[r2SCAN with HSE06 band edges] TlPt2Se3 (space group P-3m1), O on Se's site, in the growth that favours it most: formation energy (E_F = E_g/2) = 0.83 eV
[rigid-ion Morse (force field)] Ca2 O4 Si1(010) (space group C2/c), film 11.0 angstroms in thickness: surface energy per unit area = 0.85 J/m2
[HSE06 hybrid DFT] La3Cu3Sb4 (space group I-43d), interstitial H: (+1/0) defect level above the top of the valence band = 0.54 eV, (+1/0) defect level below the bottom of the conduction band = 0.00 eV
[r2SCAN meta-GGA] Ba1 Cu1 F5 (space group Immm), temperature: 300 K: median mean free path of heat carriers = 2.5 nm, median phonon group velocity (heat-carrying modes) = 2.0 km/s, median lifetime of heat-carrying phonons = 1.3 ps
[r2SCAN+U] Au2 Ba1 O4 (space group I4_1/a): average volume per atom = 15.4 Å³/atom; vs experimental value: volume = 15.14 Å³/atom (diffraction)
[HSE06 hybrid DFT] Lu2MgSe4 (space group Fd-3m): calculated minimum direct band gap = 2.27 eV, calculated band gap including spin-orbit coupling = 2.10 eV, calculated SOC-corrected minimum direct gap = 2.10 eV
[r2SCAN with HSE06 band edges] CaMg3(CO3)4 (space group R32), Ca vacancy, in the growth that favours it most (remark: further charges may be stable): formation energy (E_F = E_g/2) = -0.18 eV
[r2SCAN meta-GGA] Ti5CuBi3 (space group P63/mcm): G-modulus = 63 GPa, Young's modulus (Y) = 158 GPa
[r2SCAN meta-GGA] Al6 Pd4 Sr1 (space group P-6m2): Fermi-level DOS projected onto Sr 4d orbitals (per eV per Sr atom) = 0.35, Fermi-level DOS projected onto Pd 4d orbitals (per eV per Pd atom) = 0.15, Fermi-level DOS projected onto Al 3p orbitals (per eV per Al atom) = 0.28
[HSE06 hybrid DFT] In2 Mn1 Zr6 (space group P-62m), Zr_i⁰, cell size N_atoms = 27: D(E) averaged from about 0.4 eV below to about 0.4 eV above E_F = 0.716 states/eV per atom
[HSE06 hybrid DFT] Li1 Se2 V1 (space group R3m), +0.75% (0001) biaxial strain: perpendicular strain ε_⊥ along the (0001) normal = -0.378 %
[r2SCAN+rVV10 with HSE06 band edges] Bi2Te3(0001) (R-3m)/Si(111) (Fd-3m) heterostructure, coincidence cell 3: band offset VBM(Bi2Te3) − VBM(Si) = -0.286 eV, band offset CBM(Bi2Te3) − CBM(Si) = -1.14 eV
[r2SCAN meta-GGA] Au1 Ga8 Mg2 (space group P4/mmm): G-modulus = 6.2 GPa, Young's modulus (Y) = 18.1 GPa, Poisson's ratio = 0.45, density = 6.66 g cm⁻³, hydrostatic bulk modulus = 62.5 GPa, universal anisotropy index (5G_V/G_R + K_V/K_R − 6) = 6.7
[r2SCAN meta-GGA] Ag2 Al1 S3 (space group Imm2): position of the reflectivity dip = 560 nm, reflectivity at the dip wavelength = 9 %
[HSE06+D3] S2 Te1 (space group C2), sheared by +6.75% between the [001] and [010] axes: mean NN distance = 2.175 Å, shortest Te–neighbor distance in the first coordination shell = 2.415 Å, longest Te bond length in the first coordination shell = 2.420 Å
[optPBE-vdW] Al1 Ga4 La2 Pt3 (space group P-4m2), Hf_La, 1 in every 8 substituted: D(E) averaged from about 0.4 eV below to about 0.4 eV above E_F = 0.551 states/eV per atom
[r2SCAN+U] B1 Mn1 O4 Pb1 (space group Pnma): energy above hull (E_hull) = 0.0 meV per atom, density = 6.40 g cm⁻³, energy of formation including the spin-orbit interaction = -2.081 eV/atom
[r2SCAN meta-GGA] CaYAuAg (space group F-43m): lattice parameter along the a axis = 7.204 Å, density = 7.707 g cm⁻³, mean NN distance = 3.119 Å
[r2SCAN meta-GGA] Al2 S5 Se1 Zn3 (space group R3), temperature: 300 K: lattice contribution to the thermal conductivity along a within one grain of size 100 nm = 3.9 W/(m K), grain-interior phonon thermal conductivity parallel to b at 100 nm grain size = 3.9 W/(m K), lattice contribution to the thermal conductivity along c within one grain of size 100 nm = 3.3 W/(m K)
[HSE06 hybrid DFT] F6 Sn1 Zn1 (space group R-3), Zn_i (remark: further charges may be stable): (+2/0) defect level above the top of the valence band = 4.83 eV, (+2/0) defect level below the bottom of the conduction band = 1.53 eV
[r2SCAN+rVV10 with HSE06 band edges] Cu(001) bonded to LaAlO3(10−14): n-type SBH = 1.58 eV
[optPBE-vdW] NdFe4P12 (space group Im-3): D(E) averaged from about 0.4 eV below to about 0.4 eV above E_F = 0.879 states/eV per atom, near-E_F spin polarization = 27.37 %, highest spin magnetic moment among all atomic sites = 2.910 μ_B
[r2SCAN+rVV10] Ba1 C2 F2 O6 Pb2(0001) (space group R-3m), Pb termination above CO3: surface energy per unit area = 0.25 J/m2
[the study of a defect (r2SCAN, against HSE06's band edges, with one trapped carrier's self-interaction removed)] BaSi4O9 (space group P321), interstitial Li: E_form (mid-gap Fermi level, growth conditions favoring the defect) = -0.08 eV, interstitial E_f at E_F = E_g/2 (elemental chemical potential) = -1.50 eV